DFT results

r²SCAN predicts that MnAu₅Bi in P4/mmm has a volume of 20.2 Å³/atom.
r²SCAN predicts that ZnGa₄As₄S in R3m has a mean longitudinal polar phonon of 35 meV.
r²SCAN predicts that the 151Eu Mössbauer spectrum of LiBaEuO₃ in Cmcm has an isomer shift against EuF3 (Eu) of 2.0 mm/s.
r²SCAN gives CaScHfIr2 in I-4m2 a states at Fermi level with spin-orbit coupling of 0.49 per eV per atom and a cohesive energy with spin-orbit coupling of 5.78 eV/atom.
HSE gives a random alloy of GaAs₀.₀₇₁N₀.₉₂₉ in P6₃mc a calculated band gap of 1.87 eV.
r²SCAN predicts that Ca3Au3In in Pnma has a mean Bader basin volume (Ca) of 14.5 Å³, a mean Bader basin volume (Au) of 33.2 Å³ and a mean Bader basin volume (In) of 27.7 Å³.
r²SCAN gives NbVO₅ in Pmn2₁ a net magnetic moment of 0.00 μB/atom.
r²SCAN+rVV10 gives C₁₆H₁₃N₃O₅S in P1̄ a calculated least direct gap of 2.41 eV.
r²SCAN+D3(BJ) predicts that wurtzite boron nitride (+1% biaxial strain in the (11-20) plane) has a volume of 6.0 Å³/atom. When unstrained BN (F-43m) is measured, the volume is 5.91 Å³/atom (diffraction).
HSE gives GaSn₄ in C2/m a calculated band gap of 0.00 eV.
r²SCAN gives Sc₂MnPtC in P4/mmm a quadrupole coupling size (Mn) of 128 MHz and a highest NQR line (Mn) of 38.5 MHz.
r²SCAN gives Hf₂TcRu in Fm3̄m a states at the Fermi level per eV per atom of its element (Hf 5d) of 0.27, a states at the Fermi level per eV per atom of its element (Tc 4d) of 0.68 and a states at the Fermi level per eV per atom of its element (Ru 4d) of 0.51.
r²SCAN gives Ti3FePd2Al3 in P-62m a states at the Fermi level per eV per atom of its element (Ti 3d) of 0.77, a states at the Fermi level per eV per atom of its element (Fe 3d) of 0.35, a states at the Fermi level per eV per atom of its element (Pd 4d) of 0.20 and a states at the Fermi level per eV per atom of its element (Al 3p) of 0.21.
r²SCAN predicts that the (11-23) surface of YAB (YAl3(BO3)4) in R32 (ending in 3 O over B, from the bulk band edges) has a surface electron affinity of 1.47 eV.
r²SCAN+U shifted to the HSE06 gap gives trinickel bis(arsenate) in P1̄ a refractive index at 589 nm (at 30° from c) of 1.93, a refractive index at 589 nm (at 62° from b) of 1.97 and a refractive index at 589 nm (at 25° from a) of 2.02.
r²SCAN+U predicts that BaNiMo₂O₈ in R3̄ (at 300 K) has a lattice thermal conductivity of 1.7 W/(m K), an isotopically pure lattice thermal conductivity of 1.7 W/(m K), a lattice thermal conductivity in 100 nm grains of 1.5 W/(m K), a lattice thermal diffusivity of 0.78 mm²/s, an isochoric heat capacity of 2.21 MJ/(m³ K) and a heat capacity weighted anharmonic linewidth percent of frequency of 3.5.
r²SCAN gives RhPt₃Sn in Cmcm a mean Bader basin volume (Rh) of 14.9 Å³, a mean Bader basin volume (Pt) of 16.8 Å³ and a mean Bader basin volume (Sn) of 13.5 Å³.
r²SCAN gives Sr₂Pd₂In in C2/c (at 300 K) a cubic forces at classical thermal displacements percent of harmonic of 23, a four phonon percent of heat carrying phonons scattering of 10 and a tunnelling percent of conductivity of 7.
r²SCAN with HSE06 band edges predicts that Zn vacancy in Zn2SnSiP4 in I-4 (site 2c at 0 0.5 0.25, in the growth that favours it most) (remark: further charges may be stable) has a formation energy with Fermi level at valence band top (charge +2) of 1.65 eV, a formation energy with Fermi level at valence band top (charge +1) of 2.18 eV, a formation energy with Fermi level at valence band top (charge 0) of 2.84 eV, a formation energy with Fermi level at valence band top (charge -1) of 3.21 eV and a formation energy with Fermi level at valence band top (charge -2) of 3.69 eV.
r²SCAN predicts that TiMnCo₄ in F4̄3m has a net magnetic moment of 1.53 μB/atom.
r²SCAN with HSE06 band edges gives a Zn vacancy defect in Ba₃SrZn₂W₂O₁₂ in R3m (site 3a at 0 0 0.63, in the growth that favours it most) a formation energy with Fermi level in mid gap of 0.95 eV.
r²SCAN+U gives AlCrO3 in R-3 (at 600 K) a frequency below which heat is carried (50%) of 132 cm-1 and a frequency below which heat is carried (90%) of 333 cm-1.
r²SCAN + SOC predicts that Ti₄Fe₅Zn in P4/mmm has a magnetic anisotropy constant of 0.43 MJ/m³, a magnetic anisotropy energy of 0.073 meV per magnetic atom, a magnetic hardness parameter of 1.72, a bound on the energy product of 36 kJ/m³ and a spin magnetisation of 0.43 T.
r²SCAN shifted to the HSE06 gap predicts that KBaSbO₄ in I4mm has a refractive index at 589 nm (across c) of 1.88 and a refractive index at 589 nm (along c) of 1.92.
r²SCAN predicts that CuTh₂(PO₄)₃ in C2/c has a mean Bader basin volume (Cu) of 21.6 Å³, a mean Bader basin volume (Th) of 17.2 Å³, a mean Bader basin volume (P) of 2.8 Å³ and a mean Bader basin volume (O) of 15.4 Å³.
r²SCAN gives lithium hexafluorogermanate in P321 (at 300 K) a frequency below which heat is carried in 100 nm grains (50%) of 61 cm-1 and a frequency below which heat is carried in 100 nm grains (90%) of 120 cm-1.
GGA-PBEsol gives Hf₆Ti₃Ta₃WAl₈ in Cmm2 a volume of 17.4 Å³/atom.
PET-OMat-S (machine-learned potential) gives TiCoNi2Ge2 in P4mm a formation energy of -0.30 eV/atom.
r²SCAN+rVV10 gives PtH₁₄C₁₀O₄ in P1̄ an energy above hull of 189 meV/atom, a cohesive energy of 4.71 eV/atom, a density of 2.51 g/cm³ and a formation energy with spin-orbit coupling of -0.317 eV/atom. As measured, PtH14C10O4 (P-1) has a formation enthalpy of -686.9 kJ/mol (298.15 K, solution reaction calorimetry).
r²SCAN+rVV10 with HSE06 band edges gives the tetragonal AgTaF₆ (001)/rhombohedral B (011̄2) heterojunction a valence offset (film less substrate) of -3.52 eV and a conduction offset (film less substrate) of -0.37 eV.
r²SCAN gives Au₂In₂Ga in P2₁/m a resistivity times mean free path along worst axis of 19.6 ×10⁻¹⁶ Ω m².
SevenNet-l3i5 (machine-learned potential) predicts that BaSrF₄ in P4/mmm (remark: without LO-TO splitting) has a highest zone-center phonon frequency of 329 cm-1.